DFT results

thallium vanadium bromide TlVBr4 (space group C2/m, #12)
functional: r2SCAN+U+rVV10 shifted to the HSE06 gap
refractive index at 589 nm (at 3° from a): 2.21
refractive index at 589 nm (along b): 2.46
refractive index at 589 nm (nearly perpendicular to the ab plane): 2.72

SrCoO6Br (space group P312, #149), constrained to the SrCoO6I lattice
functional: r²SCAN
lowest optical phonon at the zone centre (negative if imaginary): 115.3 cm⁻¹

spodiosite-type Ca2CrO4Cl
functional: r2SCAN+U
hole mass (along b): 15 m_e
hole mass (along c): 28 m_e
hole mass (along a): 31 m_e

intermetallic Sc2Zn16Al (space group R3m, #160)
functional: r²SCAN
interband ε2 (0.5 eV): 70
interband ε2 (0.75 eV): 64
interband ε2 (1 eV): 43
interband ε2 (1.25 eV): 31
interband ε2 (1.5 eV): 35
interband ε2 (2 eV): 30

RuP4 (space group C2/c)
functional: r²SCAN
volume: 16 Å³ per atom
lab value: RuP4 (P-1): volume = 15.44 Å³/atom (diffraction)

samarium rhodium boride SmRh3B (space group Pm-3m, #221)
functional: r²SCAN
elastic constant (C11): 344 GPa
elastic constant (C12): 113 GPa
elastic constant (C44): 72.7 GPa

intermetallic Sc6PtCu5 (space group Cmmm, #65), (010) surface plane, 6.8 Å thick film
functional: rMS-RPBEl
work function: 3.3 eV

strontium silver lead sulfide SrAg2PbS4 (space group I-42m, #121)
functional: r²SCAN
lowest optical phonon at the zone centre (negative if imaginary): 59.64 cm⁻¹

tetragonal SrTiO3 (space group I4/mcm), interstitial H
functional: r2SCAN with HSE06 band edges
remark: By its imaginary polar vibration the perfect crystal would distort at 0 K, and these numbers are for the undistorted form
transition level above valence band (+1/0): 3.38 eV
transition level below conduction band (+1/0): 0.00 eV

Sc4PTe2Se (space group P2/m, #10)
functional: r²SCAN
mean interband ε2 from 800 to 2500 nm: 12

Li2ZnAt4 (space group I-42m, #121)
functional: r2SCAN shifted to the HSE06 gap + spin-orbit coupling
refractive index at long wavelengths: 2.14
electronic permittivity: 4.56
refractive index at 589 nm: 2.30
birefringence at long wavelengths: 0.011
birefringence at 589 nm: 0.008
onset of direct absorption at 1 per μm: 2.43 eV

RuB (ruthenium monoboride) (space group Immm, #71)
functional: r²SCAN
field gradient Vzz (Ru): 6.59 ×10²¹ V/m²
field gradient's asymmetry (Ru): 0.37
quadrupole coupling size (Ru): 73.3 MHz
highest NQR line (Ru): 21.4 MHz
field gradient Vzz (B): 0.45 ×10²¹ V/m²
field gradient's asymmetry (B): 0.18

CsH2PO2 (space group Pnma), electrons
functional: r2SCAN + spin-orbit coupling
highest power factor over relaxation time (300 K): 13 ×10¹⁰ W/(m K² s)
highest power factor over relaxation time (600 K): 30 ×10¹⁰ W/(m K² s)
highest power factor over relaxation time (900 K): 46 ×10¹⁰ W/(m K² s)

Sr3GeO (space group Pnma)
functional: r²SCAN
lattice thermal conductivity in its best direction at 300 K by the Boltzmann equation in r2SCAN: 2.10 W/(m K)

Na3UI2Cl6 (space group C2/m, #12)
functional: r2SCAN+U
electron effective mass: 41.00 electron masses

calcium aluminum titanium nitride CaAlTiN3 (space group Cc, #9), (110) surface plane
functional: r²SCAN
remark: may be polar
surface energy: 1.7 J/m²